Computed values

Within HSE06, Tl$_2$TeI$_6$ in P2$_1$/c, #14 is found to have a calculated E$_g$^dir of 2.16 eV, a calculated band gap with SOC of 1.82 eV and a calculated smallest direct gap including spin–orbit coupling (SOC) of 1.87 eV. When Tl2TeI6 (P21/c) is measured, the optical gap is 1.47 eV (optical).